| formula | space group | system | method | remark | result | expt. |
|---|---|---|---|---|---|---|
| CsCl-type LaZn | Pm-3m | - | r²SCAN | - | density 6.408 g/cm³; mean distance to the nearest neighbour 3.252 Å; lattice constant a 3.755 Å; mean distance from the La site to its 8 nearest neighbours 3.252 Å | a = 3.75 Å (B2 (CsCl type)) |
| B2 Cl2 Nb1 Ti1 | P3m1, #156 | wavelength: 633, thickness: 10 | PBEsol | - | least plasma energy over polarisations 0.80 eV; reflectance at 633 nm 48 %; plasmonic quality −ε1/ε2 at 633 nm 0.00; lightness L* 66; redness a* 9; yellowness b* 8 | - |
| NbTa3 | P4/mmm | - | r²SCAN | without LO-TO splitting | highest zone-center phonon frequency 195 cm⁻¹ | - |
| wurtzite CdTe | P6₃mc, #186 | - | Stillinger-Weber (force field) | - | volume 34.4 Å³ per atom | CdTe (F-43m): volume 34.01 Å³/atom (diffraction) |
| Ni2 Se4 V1 | C2/m, #12 | - | r2SCAN+rVV10 | - | density 6.50 g/cm³; energy above competing phases 40 meV/atom; cohesive energy 4.21 eV/atom; states at Fermi level 0.58 per eV per atom | - |
| Ir1 O4 Rh1 | Cmmm, #65 | - | PBEsol | - | lattice constant a 6.308 Å; lattice constant b 6.354 Å; lattice constant c 3.124 Å; density 9.524 g/cm³; mean distance to the nearest neighbour 1.948 Å; shortest distance between two atoms 1.934 Å | - |
| 12R-Ba₄Mn₃NbO₁₂ | - | - | r²SCAN | - | net magnetic moment 0.50 μB per atom | - |
| As1 Fe2 Mn1 | Fm3̄m, #225 | - | r²SCAN | - | net magnetic moment 0.00 μB per atom | - |
| I10 La6 Pd1 | P1̄, #2 | - | r2SCAN+rVV10 | - | net magnetic moment 0.00 μB per atom | - |
| S1 Se2 Sn4 Te1 | P4/mmm, #123 | 1 + 1 superlattice | optB88-vdW | - | formation energy -0.45 eV per atom | - |
| Ba1 Cs1 F3 | R3c, #161 | - | r²SCAN | - | static dielectric constant 9.6 | - |
| YMnFeO4 | C2/m | - | r²SCAN | - | density 4.97 g/cm³; energy above competing phases 28 meV/atom; cohesive energy 5.89 eV/atom | - |
| Nb2 S3 Se1 | P3m1, #156 | - | GFN1-xTB (tight binding) | - | lowest optical phonon at the zone centre (negative if imaginary) -46.94 cm⁻¹ | - |
| Lu2AgCuTe4 | P3m1 | - | r2SCAN+rVV10 | - | volume 28.6 Å³ per atom | - |
| wurtzite BN | - | - | revPBE+D3(BJ) | - | energy relative to the zinc blende structure 19.95 meV/atom | - |
| Au1 In1 Pd2 | P3̄m1, #164 | on the lattice of AuAg2In | PBEsol | - | density of states within about 0.2 eV of the Fermi level 0.525 states/eV per atom | - |